We ran HSE06 on hexagonal MnCd₂S₃ (P6₃mc) (remark: not the ground state) and found that its volume per atom is 25 Å^3/atom. We ran HSEsol on a neutral Br vacancy in a sheet of YBr3 (32-atom cell) and found that its net spin magnetization integrated over the cell is 1 μB. When hexagonal CuLa₃GeSe₇ (P6₃) is calculated with PET-MAD-S 1.6 (machine-learned potential), the volume per atom is 26 Å^3/atom. In the lab, it shows a volume of 25.46 Å³/atom (diffraction). When monoclinic CdZnBe₂S₄ (Pc) (on the lattice of Be2ZnCdSe4) is calculated with HSEsol, the calculated bandgap energy is 3.4 eV. When monoclinic C₄H₈CuN₂O₄ (P2₁/c) is calculated with r²SCAN+rVV10, the average electron effective mass is 23.00 mₑ. When orthorhombic Ga₁₀CoLa₃ (Pmmm) is calculated with r2SCAN, the calculated bandgap energy is 0.0 eV. When rhombohedral TaCu₃TeS₃ (R3m) is calculated with r2SCAN, the in-plane (ab) electron effective mass is 1.2 mₑ and the electron effective mass along c is 1.1 mₑ. When gamma′-V₂O₅ is calculated with r2SCAN, the magnetic moment per atom is 0.0 μ_B/atom. When Ca4NiO5 (P4/nmm) is calculated with r²SCAN+U, the ρ_calc is 3.84 g/cm^3 and the energy above the convex hull of competing phases is 54 meV atom⁻¹. We ran r2SCAN on D022 Pd₃V (+1% biaxial strain in the (001) plane) and found that its length of lattice vector a is 3.894 Å, its lattice parameter c is 7.701 Å, its ρ_calc is 10.53 g/cm^3, its average nearest-neighbor distance ⟨dNN⟩ is 2.738 Å, its shortest V–neighbor distance in the first coordination shell is 2.738 Å and its distance from V to its farthest first-shell neighbor is 2.753 Å. In the lab, unstrained Pd3V (D022, I4/mmm) shows a = 3.847, c = 7.753 Å. When monoclinic Na₃K₂CsCl₆ (C2/m) is calculated with r²SCAN+rVV10, the energy above the hull (EAH) is 51 meV atom⁻¹, the cohesive energy is 3.33 eV atom⁻¹ and the ρ_calc is 2.49 g/cm^3. We ran r2SCAN on rhombohedral GdSb₅O₁₂ (R3̄m) and found that its unsigned on-site spin magnetic moment (Gd, w/ SOC) is 6.92 μB and its total spin magnetization with SOC is 6.97 μB per formula unit.